Calculated properties

SrAuGe3 in I4mm by r2SCAN → elastic shear modulus 28.8 GPa, E 76.4 GPa, Poisson ratio 0.33, mass density 7.69 g/cm3, bulk modulus −V(∂P/∂V) 73.1 GPa, universal anisotropy index A^U 0.32
PdAg2P2O7 in C2/c by r2SCAN → avg. on-site spring constant k of Ag 64 N/m, avg. on-site spring constant k of Pd 336 N/m, avg. on-site spring constant k of P 954 N/m, avg. on-site spring constant k of O 350 N/m
Pt3FeSb8 in P2/m by r2SCAN → magnetic moment per atom 0.0 μB per atom
Zr3TiS6Se2 in R-3m by vdW-DF2 → single-crystal elastic constant C44 25.83 GPa, Poisson's ratio (Voigt–Reuss–Hill average) 0.246, polycrystalline P-wave velocity 4.497 km s⁻¹, speed of sound (shear waves, polycrystal) 2.609 km s⁻¹, Debye temperature ΘD from the average sound velocity 294.2 K
V3Hf2Ge in P63/mmc by r2SCAN → real part of the dielectric function at 633 nm 0.86, absorptive part ε2 of the complex permittivity for 633 nm light 22
rutile (titanium(IV) oxide), F_O-Mg_Ti complex by r2SCAN (remark: sensitive to the host's soft mode; the host may rearrange around F_O–Mg_Ti(+1)) → (1+/1-) CTL above the VBM -0.37 eV
hexagonal V2AlC(0001) on a monoclinic ScAl3N4(010) [wurtzite (11-20)] substrate by r²SCAN+rVV10 → minimum interfacial distance 2.13 Å, interfacial dipole shift 2.58 eV
ThCr4La11N20 in P4 by PBEsol → enthalpy of formation -1.3 eV atom⁻¹
Zn3IrBa in Imma by r2SCAN → average Bader volume per Ba atom 27.7 Å³, average Bader volume per Ir atom 26.9 Å³, average Bader volume per Zn atom 19.3 Å³
C10H6Ag2N10O6 in C2/c by HSE06 → calculated band gap 1.9 eV
silver thioaluminate (AgAlS2) in P3m1, uniaxial strain ε = +0.5% along [11-20] by PBEsol → average volume per atom 18 Å^3/atom; vs measured: unstrained AgAlS2 (P3m1): volume = 18.14 Å³/atom (diffraction)
NaZn2HP2O8 in P-1, p-type carriers by HSE06 + spin-orbit coupling (remark: The holes are so heavy that they may hop rather than move in bands, which the calculation assumes) → thermopower S with 1e+18 carriers/cm³ at 300 K 745 μV K⁻¹, thermopower S with 1e+19 carriers/cm³ at 300 K 547 μV K⁻¹, thermopower S with 1e+20 carriers/cm³ at 300 K 348 μV K⁻¹, thermopower S with 1e+21 carriers/cm³ at 300 K 150 μV K⁻¹